According to HSE06 + spin-orbit coupling, full-Heusler TiRu2Si has an undoped thermopower S at 600 K with relaxation time inversely proportional to the DOS of 419 μV K⁻¹ and an undoped thermopower S at 900 K with relaxation time inversely proportional to the DOS of 304 μV K⁻¹.
According to hybrid DFT (HSE06), rhombohedral PbGe3Te4 (No. 160) has a theoretical smallest direct gap of 1.02 eV.
At the DFT (r2SCAN) level, monoclinic GaZn5Ir4 (No. 12) shows an interband contribution to ε2 at 0.5 eV of 61, an interband contribution to ε2 at 0.75 eV of 47, an interband contribution to ε2 at 1 eV of 36, an interband contribution to ε2 at 1.25 eV of 32, an interband contribution to ε2 at 1.5 eV of 29 and an interband contribution to ε2 at 2 eV of 21.
At the r2SCAN and r2SCAN+rVV10 level, koettigite (Zn3(AsO4)2·8H2O) shows an optical permittivity ε_opt of 2.81, an ε_ionic of 3.85, a real part of the refractive index of 1.68, an optical anisotropy Δn of 0.059, a reflectance in the transparent region below the gap of 0.064 and an electronic polarizability αe of 27.2 Å³ per formula unit. In the lab, it shows a refractive index of 1.638 (koettigite, at 589 nm).
According to r2SCAN and r2SCAN+rVV10, trigonal ordered W0.5Mo0.5Se0.5S1.5 (No. 156) (remark: signs depend on the cell's orientation) has an electronic contribution to the Pockels coefficient r33 of -0.19 pm/V, an electronic contribution to the Pockels coefficient r22 of 0.06 pm/V, an electronic contribution to the Pockels coefficient r51 of -0.06 pm/V and an electronic contribution to the Pockels coefficient r13 of -0.03 pm/V.
At the r2SCAN shifted to the HSE06 gap level, monoclinic InNaP2O7 (No. 5) shows a photon energy hν at the 1 per micron onset of direct absorption of 6.47 eV, a theoretical onset energy in excess of the band gap Eg of 0.60 eV, a photon energy hν at the 10 per micron onset of direct absorption of 7.26 eV, an α_dir(589 nm) of 0.00 per μm and an ideal solar cell efficiency for a 0.5 μm thick absorber with direct absorption only of 0.0 %.
According to DFT (r2SCAN), trigonal KFr2Cl3 (No. 164) (remark: doubtful) has a harmonic average of the effective mass of holes over crystal directions of 8.648 mₑ.
At the DFT (r2SCAN) level, orthorhombic Sn5Sc6 (No. 72) shows a ρλ product along the least favorable axis of 45.0 ×10⁻¹⁶ Ω m².
According to DFT (r2SCAN), monoclinic Ba2Cs2TeO6 (No. 12) has a mean atomic volume of 22 A^3/atom.
According to DFT (r2SCAN), rhombohedral Co3ScSi7 (No. 167) has an unscreened Drude plasma frequency ħω_p of 1.94 eV, a lowest of the three principal unscreened plasma energies of 1.45 eV, a first (lowest) plasmon energy of 20.13 eV, a solar absorptance at zero transmittance of 48 %, a luminous transmittance of a 10 nm thick film of 16 % and a width of the hyperbolic frequency range of 0.00 eV.
According to DFT (r2SCAN), orthorhombic InZn5La6 (No. 65) has a ρλ product along the least favorable axis of 18.9 ×10⁻¹⁶ Ω m².
According to r2SCAN+rVV10, triclinic C20H28CuN10O8 (No. 2) has an elastic stiffness constant C44 of 9.5 GPa, an elastic stiffness constant C55 of 4.3 GPa, an elastic stiffness constant C66 of 7.7 GPa, an elastic stiffness constant C14 of 2.0 GPa, an elastic stiffness constant C15 of 0.6 GPa and an elastic stiffness constant C16 of -0.5 GPa.
At the MACE-MPA-0 (machine-learned potential) level, GdSn3 (Pm-3m) (remark: not the ground state) shows a longitudinal acoustic velocity (polycrystalline average) of 3.341 km s⁻¹, a transverse elastic wave velocity in the polycrystal of 1.601 km s⁻¹ and a Debye characteristic temperature from elastic data of 180.1 K.
At the DFT (r2SCAN) level, Ba3MgGe2O8 (P-3m1) shows an energy above the convex hull of 8 meV atom⁻¹, a cohesive energy of 5.41 eV atom⁻¹ and a mass density of 5.61 g/cm^3.
According to DFT (r2SCAN), rhombohedral AuAg3O2 (No. 166) has an optical permittivity ε_opt of 7.03, an ε_ionic of 1.95, a real part of the refractive index of 2.65, an optical anisotropy Δn of 0.125, a reflectance in the transparent region below the gap of 0.205 and an electronic polarizability αe of 17.0 Å³ per formula unit.
At the r2SCAN+rVV10 level, Ba2AgZnN (P21/m) shows a modulus of rigidity (G) of 10.3 GPa, an E of 27.7 GPa, a Poisson ratio (ν) of 0.35, a mass density of 5.69 g/cm^3 and an incompressibility K of 29.6 GPa.
At the r2SCAN+rVV10 level, La4GePS2 (P2/m) shows an elastic stiffness constant C44 of 60.7 GPa, an elastic stiffness constant C55 of 59.3 GPa, an elastic stiffness constant C66 of 45.6 GPa, an elastic stiffness constant C15 of -22.4 GPa, an elastic stiffness constant C25 of 19.9 GPa and an elastic stiffness constant C35 of -0.3 GPa.
At the GW (G₀W₀@r2SCAN) level, orthorhombic ordered Cd0.25Zn0.75Se (No. 38) shows a theoretical smallest direct gap of 2.28 eV, a VBM quasiparticle weight Z of 0.78, a renormalisation factor Z at the conduction-band minimum of 0.81, a theoretical Eg (with SOC) of 2.18 eV and a theoretical lowest direct energy gap with spin–orbit effects of 2.18 eV. When Cd0.25Zn0.75Se (alloy, F-43m) is measured, the band gap is 2.46 eV (film, 15 K, photoluminescence).
According to hybrid DFT (HSE06), cubic CrCo3Se4 (No. 215) has a theoretical smallest direct gap of 0.79 eV.
According to hybrid DFT (HSE06), tetragonal Cu2La4O (No. 139) (remark: without LO-TO splitting) has a highest optical phonon frequency at Γ of 331 cm-1.
According to DFT (r2SCAN), vanadium replacing Cr (6-fold site) in cubic Cr3Nb3C (No. 227) (on 1 of 12 sublattice sites) has a unit-cell parameter a of 11.52 angstrom, an average distance from the dopant site to its 6 nearest neighbors of 2.492 angstrom and a lattice volume change on a per-atom basis of 0.435 %.
According to MS1, CdLaYAl (F-43m) has a theoretical band gap Eg of 0.0 eV.
At the DFT (r2SCAN) level, the rhombohedral CoFe7 (12-38) surface (No. 166) shows a surface energy σ of 2.7 J m⁻².
At the r2SCAN with HSE06 band edges level, interstitial Li in smithsonite (ZnCO3) (R-3c) (remark: further charges may be stable) shows a spectral width of the emission at T = 300 K (h⁺ capture, initial q = 0) of 1.09 eV.